DFT results

| Formula | Symmetry | System | expt. | Method | Remark | Result |
|---|---|---|---|---|---|---|
| cesium sodium neptunium oxide (CsNa2NpO5) | Immm, No. 71 | 237Np Mössbauer spectrum | - | r2SCAN meta-GGA | - | isomer shift (IS) at the Np site relative to NpAl2 -81 mm/s; Np Mössbauer quadrupole coupling constant e²qQ -98.92 mm/s; principal EFG component V_zz at the Np site -50.6 ×10²¹ V/m²; quadrupole asymmetry parameter for neptunium 0.07 |
| VPtSe2Te2 | P-3m1, No. 164 | keeping the TaPtSe2Te2 lattice | - | PBEsol+DMFT | - | maximum PM-phase persistent d-shell moment 1.142 μB; largest instantaneous d-electron local moment 2.171 μB; mass enhancement factor 2.015 |
| titanium tantalum tin selenide (TiTaSnSe6) | P3m1, No. 156 | - | - | rVV10 | - | near-Fermi-level density of states (DOS, window half-width ≈ 0.2 eV) 0.385 states/eV per atom; G_VRH 21.37 GPa; aggregate Young's modulus Y (VRH) 54.10 GPa; second-order elastic constant C11 109.2 GPa; second-order elastic constant C12 28.88 GPa; second-order elastic constant C13 15.41 GPa |
| bismuth zinc scandium oxide (BiZn2ScO6) | R3, No. 146 | 300 K | - | r2SCAN meta-GGA | - | cubic anharmonic force as a percentage of the harmonic force at classical thermal displacements 17; percent of heat-carrying phonon scattering due to four-phonon processes 16; coherences' conductivity κ_C as a percentage of total lattice thermal conductivity 11 |
| tantalum vanadium nitride (Ta11VN12) | R32, No. 155 | - | - | DFT-LDA | - | mean atomic volume 10.3 Å³/atom |
| Ca2MnSbO6 | P-1 | at 600 K | - | r2SCAN+U | - | Λ_median of heat-carrying phonons 15 nm; median group speed of heat-conducting phonon modes 3.7 km/s; median heat-carrier lifetime 3.4 ps |
| VCrNiIr intermetallic | Pmmm, No. 47 | - | - | r2SCAN with spin–orbit coupling | - | magnetic anisotropy energy density 2.04 MJ/m³; magnetocrystalline anisotropy (MCA) 0.32 meV per magnetic atom; magnetic hardness parameter κ 4.88; BH_max limit 21 kJ/m³; magnetization due to electron spin 0.33 T |
| Mg2SiO4 | P-3m1, No. 164 | p-type carriers | - | r2SCAN with spin–orbit coupling | - | 300 K Seebeck coefficient when doped to 1e+18 carriers per cubic centimeter 669 μV K⁻¹; 300 K Seebeck coefficient when doped to 1e+19 carriers per cubic centimeter 471 μV K⁻¹; 300 K Seebeck coefficient when doped to 1e+20 carriers per cubic centimeter 277 μV K⁻¹; 300 K Seebeck coefficient when doped to 1e+21 carriers per cubic centimeter 111 μV K⁻¹ |
| Sc2Se3 | P21/m | - | - | r2SCAN+rVV10 shifted to the HSE06 gap | - | n (λ = 589 nm, E at 37° to c) 3.05; 589 nm refractive index along an indicatrix axis inclined at 49° to a 3.31; n_b(589 nm) 3.34 |
| La3Rh2NiSn3 intermetallic | P-62m, No. 189 | - | - | SG4 | - | near-Fermi-level density of states (DOS, window half-width ≈ 0.2 eV) 0.578 states/eV per atom |
| NiRu intermetallic | Pmmn, No. 59 | - | - | r2SCAN meta-GGA | - | ΔH_f 0.11 eV per atom |
| Ta2BSb | P6_3/mmc, No. 194 | - | - | r2SCAN meta-GGA | - | mean atoms-in-molecules (AIM) charge on Ta 1.31 e; mean atoms-in-molecules (AIM) charge on B -1.76 e; mean atoms-in-molecules (AIM) charge on Sb -0.86 e |
| sodium zinc chloride (NaZnCl3) | R-3, No. 148 | keeping the NaMnCl3 lattice | - | HSE06 hybrid DFT | - | calculated direct gap E_g,dir 5.453 eV |
| cubic K2LiAlF6 | Fm-3m, No. 225 | p-type carriers | - | HSE06 with spin–orbit coupling | - | 900 K Seebeck coefficient when doped to 1e+18 carriers per cubic centimeter 897 μV K⁻¹; 900 K Seebeck coefficient when doped to 1e+19 carriers per cubic centimeter 698 μV K⁻¹; 900 K Seebeck coefficient when doped to 1e+20 carriers per cubic centimeter 500 μV K⁻¹; 900 K Seebeck coefficient when doped to 1e+21 carriers per cubic centimeter 301 μV K⁻¹ |
| Y8P4Se3 | C2/m | - | - | r2SCAN meta-GGA | - | absorption cross section per particle volume (C_abs/V) for a small sphere immersed in water, 400 to 700 nm 17 μm²/μm³; absorption cross section per particle volume (C_abs/V) for a small sphere immersed in water, 700 to 1350 nm 16 μm²/μm³ |
| KBi(SO4)Cl2 | P2_12_12_1, No. 19 | - | - | r2SCAN meta-GGA | without LO-TO splitting | highest Γ-point phonon frequency 1159 1/cm |
| InGa8 intermetallic | I4/mmm, No. 139 | - | - | r2SCAN meta-GGA | - | electronic DOS at the Fermi energy 0.33 per eV per atom |
| BaAl(BO3)F2 | P6_3/m, No. 176 | - | BaAl(BO3)F2 (P-62c): optical gap 7.52 eV (UV absorption edge) | HSE06 hybrid DFT | - | calculated VBM–CBM gap 8.30 eV |
| Pu2C3-type Yb2C3 | - | - | - | r2SCAN meta-GGA | - | R(450 nm) 47 %; R(550 nm) 49 %; R(633 nm) 54 %; R(650 nm) 53 % |
| NbNi4Rh intermetallic | F-43m, No. 216 | - | - | r2SCAN meta-GGA | - | ΔH_f -0.26 eV per atom |
| AuCu3-type YSn3 | Pm-3m | - | - | r2SCAN meta-GGA | - | number of electrons in occupied 4d states per Y atom 2.2; band center ε_4d − E_F of occupied Y states -2.97 eV; number of electrons in occupied 5s states per Sn atom 1.5; band center ε_5s − E_F of occupied Sn states -7.18 eV; number of electrons in occupied 5p states per Sn atom 2.5; band center ε_5p − E_F of occupied Sn states -3.32 eV |
| potassium radium uranium oxide (KRaUO4) | I4mm, No. 107 | - | - | HSE06 hybrid DFT | - | size of the largest magnetic moment inside any uranium atomic sphere 0.84 μB |
| anti-K2NiF4-type Ca4P2O | - | electrons in the conduction band | - | r2SCAN with spin–orbit coupling | - | 900 K Seebeck coefficient when doped to 1e+18 carriers per cubic centimeter -523 μV K⁻¹; 900 K Seebeck coefficient when doped to 1e+19 carriers per cubic centimeter -327 μV K⁻¹; 900 K Seebeck coefficient when doped to 1e+20 carriers per cubic centimeter -150 μV K⁻¹ |
| Ta2Nb5Co6 intermetallic | R-3m, No. 166 | - | - | DFT (PBEsol) | - | second-order elastic constant C33 397.3 GPa; second-order elastic constant C44 83.51 GPa; ν (Hill average) 0.303; longitudinal acoustic velocity (polycrystalline average) 5.907 km/s; transverse acoustic velocity v_T in polycrystalline form 3.140 km/s; Debye temperature (elastic) 434.9 K |
| ZrO2(210) (Pca2_1)/TiAl(101) (P4/mmm) interface | - | - | - | r2SCAN+rVV10 | an idealized interface; this method failed its lab check | static (relaxed-ion) inverse interfacial capacitance -0.1 m²/F; additional equivalent oxide thickness (EOT) including ionic relaxation 0.0 Å |
| Pt2Cu intermetallic | Pnma, No. 62 | - | - | r2SCAN meta-GGA | - | DOS(E_F) (with SOC) 0.82 per eV per atom; spin-orbit-corrected cohesive energy E_coh 4.85 eV per atom |
| ZnGaAsS | R3m, No. 160 | temperature: 700 | - | r2SCAN+rVV10 | - | c-axis phonon thermal conductivity κ_ph at T = 700 K (Boltzmann transport equation, r²SCAN meta-GGA) 7.90 W/m-K |
| Ra7Th(BO3)6 | R-3, No. 148 | - | - | r2SCAN meta-GGA | - | theoretical density 6.69 g/cm^3; energy above the lowest-energy combination of other phases -6 meV/atom; atomisation energy per atom 6.29 eV per atom |
| Zn4MnOS4 | Cm | at 600 K | - | r2SCAN meta-GGA | - | phonon frequency below which 50% of the heat is carried for a grain size of 100 nm 57 1/cm; phonon frequency below which 90% of the heat is carried for a grain size of 100 nm 136 1/cm |
| strontium palladium arsenide (SrPdAs) | P-6m2, No. 187 | - | - | r2SCAN meta-GGA | - | closest Pd–As contact distance 2.48 Å; closest Sr–Pd contact distance 3.33 Å |
| orthorhombic perovskite LaTmO3 | - | - | - | r2SCAN meta-GGA | - | number of electrons in occupied 2p states per O atom 4.9; occupied O 2p band centre relative to the VBM -1.32 eV |
| CdSiP2 | I-42d | In on Cd's site, in the growth that favours it most | - | r2SCAN with HSE06 band edges | - | ΔH_f (E_F = E_VBM + E_g/2) 0.01 eV |